| crystal | symmetry | system | functional | calculated VBM–CBM gap [eV] | lab value |
|---|---|---|---|---|---|
| MoN | P6₃/mmc | at 6 GPa | TPSS | 0.00 | MoN (hexagonal, ordered, P63mc) at ambient pressure: band gap 0 eV (a metal, no gap) |
| AgAuIn₅Pd₅ | Cm | - | DFT (LDA) | 0.00 | - |
| Br₆LiPa | C2/m | - | DFT-HSE06 | 3.32 | - |
| AlBrCl₃Cu | P1 | - | DFT-HSE06 | 4.52 | AlBrCl3Cu (alloy, P-42c): optical gap 4.39 eV (diffuse reflectance onset) |
| PtSe₂ | P3̄m1 | - | rVV10 | 0.00 | PtSe2 (1T, P-3m1): band gap 0.62 eV (film, bilayer, scanning tunneling spectroscopy) |
| CH₃SnNO | Pnma | - | optB86b-vdW | 4.60 | - |
| BaCaGeS4 | P21/m | - | WC+SOC | 2.32 | - |
| Sr4CaO5 | I4/m | - | DFT-HSE06 | 4.88 | - |
| Y3CTe | Cmcm | (100) surface, 7.6 Å film | DFT-PBEsol | 0.00 | - |
| CoO₄P | Pca2₁ | - | DFT-HSE06 | 3.03 | - |
| HfPt₃S₃Se₅ | Pm | - | HSE06+D3(BJ) | 0.43 | - |
| B₂Ir₅Sc₂Si | P4/mbm | - | DFT-r2SCAN | 0.00 | - |
| As₂Se₃ | C2/m | at 1.5 GPa | HSE06+D3 | 1.00 | As2Se3 (amorphous) at ambient pressure: optical gap 1.76 eV (298 K, Tauc gap) |
| LaO₄Sb | I4₁/a | - | HISS | 5.84 | - |
| Mg2AgAlTe4 | I-42m | -0.5% biaxial strain in the (100) plane | DFT-HSE06 | 2.64 | - |
| AgInS2 | R-3m | - | DFT-HSE06 | 1.98 | AgInS2 (tetragonal chalcopyrite, I-42d): band gap 1.87 eV |
| Sn3GeO5 | P21 | - | r2SCANh | 2.40 | - |
| As₂KLiSi | C2/m | - | DFT-HSE06 | 0.56 | - |
| GaRh₃V₁₂ | Pmmm | - | DFT-r2SCAN | 0.00 | - |
| Sr4NiCoFe2O12 | Cm | - | r2SCAN+U | 0.00 | - |
| BiPS4 | P21/c | - | DFT-HSE06 | 2.75 | - |
| As₂Ga₂NSb | Imm2 | - | DFT-r2SCAN | 0.00 | - |
| AuC₃NH₅Cl | P2₁/m | - | DFT-HSE06 | 4.37 | - |
| Ca₂Ir₄Si₃Ta | P4̄m2 | - | DFT-r2SCAN | 0.00 | - |
| AlAuS₂ | P6₃/mmc | - | DFT-HSE06 | 2.44 | - |
| stannite CuGaSe₄Zn₂ | - | - | DFT-HSE06 | 1.80 | - |
| LaMg₃ | P6₃/mmc | - | DFT-HSE06 | 0.00 | LaMg3 (Fm-3m): band gap 0 eV (a metal, no gap) |
| Cl₅GdRa | C2/c | - | DFT-HSE06 | 5.27 | - |
| ZnSnSb0.5P1.5 | I-42d | random alloy | DFT-HSE06 | 1.11 | - |
| rock-salt BaSe | Fm-3m | - | GW (G₀W₀@LDA) | 2.80 | band gap 3.6 eV |
| Cu4Si4As4SeS3 | Pm | no spin | DFT-HSE06 | 1.21 | - |
| hexagonal MoTe₂ | - | +3% shear strain between [1-100] and [0001] | DFT-HSE06 | 1.16 | unstrained MoTe2 (2H, P63/mmc): band gap 1.0 eV |